hybrid DFT (HSE06) predicts that a Cu-for-Mg substitution in amorphous calcium-magnesium-silicon-oxygen (10 at.% Ca, 10 at.% Mg, 20 at.% Si and 60 at.% O) (mean over sites) (remark: this method missed its lab check; a learned potential made the glass; HSE06 spreads holes too much in silica; only 1 of 6 sites gave a value) has a vertical level above valence band (charge 0 to +1) of -0.83 eV and a vertical level below conduction band (charge 0 to +1) of 6.49 eV.
hybrid DFT (HSE06) predicts that In2V2O7 (space group Fd-3m) has a calculated band gap of 1.98 eV.
DFT (r2SCAN) predicts that Ru6PdP4 (space group No. 187) has a reflectance (450 nm) of 49 %, a reflectance (550 nm) of 53 %, a reflectance (633 nm) of 54 % and a reflectance (650 nm) of 53 %.
DFT (r2SCAN) predicts that Er2ZnS4 (space group Pnma) has a field gradient Vzz (Zn) of -1.48 ×10²¹ V/m², a field gradient's asymmetry (Zn) of 0.77, a quadrupole coupling size (Zn) of 4.36 MHz and a highest NQR line (Zn) of 1.20 MHz.
DFT (r2SCAN) gives Tm4Zr3O12 (space group P-1) a nearest neighbours (Zr–O) of 2.05 Å and a nearest neighbours (Tm–O) of 2.18 Å.
mBJ gives VCoNiSi3 (space group No. 160) an onset of strong absorption (10 per μm) of 1.109 eV, a reflectance at 589 nm of 52.44 %, a refractive index at 589 nm of 4.938, an extinction coefficient at 589 nm of 2.504, a refractive index at 193 nm of 1.657 and an extinction coefficient at 193 nm of 2.607.
DFT (r2SCAN) gives PdAu4In (space group No. 12) an electrons per atom (filled shells, In 5p) of 2.3 and a band centre from the Fermi level (filled shells, In 5p) of -4.40 eV.
hybrid DFT (HSE06) predicts that S on Cd's site in MgCd4S5 (space group R3m) (site 3a at 0 0 0.4) has a transition level above valence band (+2/+1) of 0.07 eV, a transition level below conduction band (+2/+1) of 2.31 eV, a transition level above valence band (+1/0) of 0.65 eV, a transition level below conduction band (+1/0) of 1.74 eV, a transition level above valence band (0/-2) of 1.68 eV and a transition level below conduction band (0/-2) of 0.71 eV.
DFT (r2SCAN) predicts that CuInW2O8 (space group C2/c) has an elastic constant (C11) of 204 GPa, an elastic constant (C12) of 91.5 GPa, an elastic constant (C13) of 114 GPa, an elastic constant (C22) of 169 GPa, an elastic constant (C23) of 104 GPa and an elastic constant (C33) of 276 GPa.
r²SCAN+rVV10 with HSE06 band edges predicts that H at an interstitial site in Rb2TbScTe4 (space group No. 10) (in the growth that favours it most) (remark: further charges may be stable) has a formation energy with Fermi level in mid gap of 1.83 eV.
DFT (r2SCAN) gives BaRhIn (space group No. 14) a unscreened plasma energy of free electrons of 2.33 eV, a least unscreened plasma energy over polarisations of 1.82 eV, a lowest plasmon of 9.56 eV, a sunlight absorbed by an opaque piece of 47 %, a daylight through a 10 nm film of 33 % and a width of hyperbolic range of 0.00 eV.
DFT-PBEsol predicts that LaCu2Ga3 (space group No. 191) has a volume of 16.9 Å³ per atom.
r²SCAN+rVV10 gives YHS2 (space group No. 31) a calculated band gap of 2.62 eV.
r²SCAN with HSE06 band edges predicts that a Ni-for-Al substitution in SrAl2GeO6 (space group No. 15) has a transition level above valence band (+1/0) of 0.91 eV, a transition level below conduction band (+1/0) of 4.71 eV, a transition level above valence band (0/-1) of 3.02 eV and a transition level below conduction band (0/-1) of 2.59 eV.
r²SCAN with spin–orbit coupling gives Ba2GaO3F (space group No. 129) a valence spin splitting of 0.00 meV, a valence spin splitting coefficient α of 0.00 eV Å, a conduction spin splitting of 0.00 meV and a conduction spin splitting coefficient α of 0.00 eV Å.
r²SCAN shifted to the HSE06 gap predicts that Li2ZnH4 (space group Pnma) has a refractive index at 589 nm (along a) of 1.92, a refractive index at 589 nm (along b) of 1.94 and a refractive index at 589 nm (along c) of 1.96.
hybrid DFT (HSE06) gives LaSn2Sb (space group No. 123) a lowest optical phonon at the zone centre (negative if imaginary) of 49.15 cm⁻¹.
In experiments on C3H6NSb (C2/c), the volume is 12.48 Å³/atom (173 K, diffraction). rVV10 gives C3H6NSb (space group No. 15) a volume of 11.8 Å³ per atom.
r²SCAN with spin–orbit coupling predicts that Cs2BaI2Cl2 (space group No. 139) has a r2SCAN gap with the coupling of 4.32 eV.
DFT (r2SCAN) predicts that ordered RuGa0.5Al0.5 (space group No. 123) has a shear modulus of 112 GPa, a Young's modulus of 289 GPa, a Poisson ratio of 0.29, a density of 9.28 g/cm³, a hydrostatic bulk modulus of 226 GPa and a universal anisotropy index of 0.24.
DFT (r2SCAN) predicts that YRhPt (space group No. 74) has an elastic constant (C11) of 271 GPa, an elastic constant (C12) of 106 GPa, an elastic constant (C13) of 139 GPa, an elastic constant (C22) of 285 GPa, an elastic constant (C23) of 139 GPa and an elastic constant (C33) of 241 GPa.
DFT (r2SCAN) predicts that Sc3ZnIn (space group Cmcm) has a mean Bader charge (Sc) of 1.14 e, a mean Bader charge (Zn) of -1.34 e and a mean Bader charge (In) of -1.85 e.
DFT (r2SCAN) gives Y5Pd2Ga (space group No. 140) a site moments (Ga) of 0.04 μB.
DFT-PBEsol gives 2H-CuAlO2 (space group P63/mmc) a lowest optical phonon at the zone centre (negative if imaginary) of 74.58 cm⁻¹.